Computed values

r²SCAN gives Zn6RuLa2 in C2/m a 44 component of the elastic stiffness tensor in Voigt notation of 45.2 GPa, a 55 component of the elastic stiffness tensor in Voigt notation of 39.1 GPa, a 66 component of the elastic stiffness tensor in Voigt notation of 32.7 GPa, a 15 component of the elastic stiffness tensor in Voigt notation of -12.6 GPa, a 25 component of the elastic stiffness tensor in Voigt notation of 20.0 GPa and a 35 component of the elastic stiffness tensor in Voigt notation of -12.5 GPa.
r²SCAN predicts that Ca2Rh3Zn in R-3m has a (ρλ)_c of 39.91 10⁻¹⁶ Ω m².
r2SCAN+rVV10 predicts that MnMgBaTe3 in Cmcm (remark: without LO-TO splitting) has an ω_max(Γ) of 234 cm⁻¹.
r²SCAN gives Ag2Mg10Sr in Fmmm a volume-normalised absorption cross-section of a small spherical particle in water over 400–700 nm of 13 μm²/μm³ and a volume-normalised absorption cross-section of a small spherical particle in water over 700–1350 nm of 2.6 μm²/μm³.
r2SCAN+rVV10 with HSE06 band edges predicts that K2MgH4(001) deposited on SrGa4O7(110) has a ΔE_v (K2MgH4 relative to SrGa4O7) of 1.23 eV and a ΔE_c (K2MgH4 relative to SrGa4O7) of 1.46 eV.
r²SCAN gives AlCuCoHf in P-3m1 a PDOS(E_F) of hafnium 5d orbitals per eV per atom of Hf of 0.58, a PDOS(E_F) of cobalt 3d orbitals per eV per atom of Co of 0.59, a PDOS(E_F) of copper 3d orbitals per eV per atom of Cu of 0.083 and a PDOS(E_F) of aluminum 3p orbitals per eV per atom of Al of 0.42.
GGA-PBEsol predicts that SnIn2Ag2Sb in P-4m2 has an average DOS within approximately ±0.2 eV of the Fermi level of 0.379 states/eV per atom, a G_Hill of 5.26 GPa, a Young's modulus (Voigt–Reuss–Hill average) of 15.36 GPa, an elastic constant C11 of 73.06 GPa, an elastic constant C12 of 68.24 GPa and an elastic constant C13 of 53.86 GPa.
r2SCAN+U+rVV10 gives V2AgCsCl8 in P-3 a saturation magnetic polarisation J_s of 0.14 T.
r²SCAN predicts that Li2CaAg2 in P4/mmm has a V/N of 21.3 Å³ per atom.
r²SCAN predicts that HfAg2Rb2Se4 in C222 (on the lattice of Rb2Ag2HfS4) has an average nearest-neighbor distance of 2.760 angstrom and a mean distance between the selenium site and the 3 closest atoms of 2.596 angstrom.
r²SCAN predicts that Ba5Pt2O9 in P321 (at 300 K) has an a-axis lattice thermal conductivity of 1.5 W m⁻¹ K⁻¹, a lattice thermal conductivity along the b axis of 1.5 W m⁻¹ K⁻¹ and a c-axis lattice thermal conductivity of 2.2 W m⁻¹ K⁻¹.
r2SCAN+rVV10 and r2SCAN predicts that BN in P-6m2 (remark: signs depend on the cell's orientation) has a piezoelectric modulus d22 of 0.5 pC/N.
r²SCAN gives GaMnCuS4 in P4122 a Cu 3d PDOS per atom integrated over occupied states of 9.6, a band center ε_3d − E_VBM of occupied Cu states of -2.18 eV, a Mn 3d PDOS per atom integrated over occupied states of 5.3, a band center ε_3d − E_VBM of occupied Mn states of -3.74 eV, a Ga 4s PDOS per atom integrated over occupied states of 1.0 and a band center ε_4s − E_VBM of occupied Ga states of -7.75 eV.
r²SCAN gives ZnFeMg in Imma an electric field gradient (EFG) V_zz at magnesium nuclei of -0.71 ×10²¹ V/m², an asymmetry parameter of the electric field gradient at Mg of 0.98, a magnitude of the Mg quadrupole coupling constant of 3.39 MHz, a highest-frequency Mg NQR line of 0.901 MHz, an electric field gradient (EFG) V_zz at iron nuclei of -9.49 ×10²¹ V/m² and an asymmetry parameter of the electric field gradient at Fe of 0.01.
r2SCAN with HSE06 band edges predicts that a Te dopant on a Bi site in half-Heusler BiPdY in F-43m (in the growth that favours it most) has a defect formation enthalpy with the Fermi energy at midgap of 0.61 eV.
DFT-LDA gives Nb2O5 in P-1 (at 4 GPa) a calculated minimum vertical band gap of 2.881 eV. When Nb2O5 (orthorhombic, Pbam) at ambient pressure is measured, the band gap is 3.5 eV.
r²SCAN predicts that Mo3Gd2O12 in C2/c has a mass-specific isochoric heat capacity at 298 K of 0.397 J/g·K.
r²SCAN gives NiPt3 in Pmmm an electric field gradient (EFG) V_zz at nickel nuclei of 4.42 ×10²¹ V/m², a magnitude of the Ni quadrupole coupling constant of 17.3 MHz and a highest-frequency Ni NQR line of 8.68 MHz.
r²SCAN predicts that Sc2PtCuAl4 in Amm2 has a minimum Cu–Al interatomic distance of 2.48 angstrom, a minimum Pt–Al interatomic distance of 2.52 angstrom, a minimum Sc–Cu interatomic distance of 2.71 angstrom and a minimum Sc–Pt interatomic distance of 2.74 angstrom.
r²SCAN predicts that Ga3MnTi6 in P21/m has a PDOS(E_F) of titanium 3d orbitals per eV per atom of Ti of 0.71, a PDOS(E_F) of manganese 3d orbitals per eV per atom of Mn of 0.20, a PDOS(E_F) of gallium 4s orbitals per eV per atom of Ga of 0.004 and a PDOS(E_F) of gallium 4p orbitals per eV per atom of Ga of 0.10.
r2SCAN with spin–orbit coupling gives HgAg2Tl2F6 in C2/m a VB spin splitting of 0.00 meV, a k-linear spin-splitting coefficient of the valence band of 0.00 eV Å, a conduction-band spin splitting of 0.00 meV and a CB spin-splitting coefficient α of 0.00 eV Å.
GGA-PBEsol gives Be2HgCd3Te6 in P3m1 a ΔE_f of -0.25 eV atom⁻¹.
r2SCAN+U gives LaCrO3 in R-3c a maximum integrated spin magnetization within an atomic sphere of 2.37 μB, a mean spin splitting ⟨ΔE_s⟩ of the filled bands (topmost 1 eV) of 0.025 eV, a splitting between spin-up and spin-down bands averaged over the bottom 1 eV of empty states of 0.013 eV and an energy difference E_non-AM − E_AM between the most stable non-altermagnetic and altermagnetic orders of 19 meV per magnetic atom. Measurements on LaCrO3 (Pnma) find an ordered moment of 2.8 μB (for Cr, give or take 0.2).
HSE predicts that SrY2S4 in Pnma has a calculated direct band gap of 2.76 eV and a calculated energy gap including spin-orbit interaction of 2.76 eV. Measurements on it find a band gap of 3.1 eV (orthorhombic).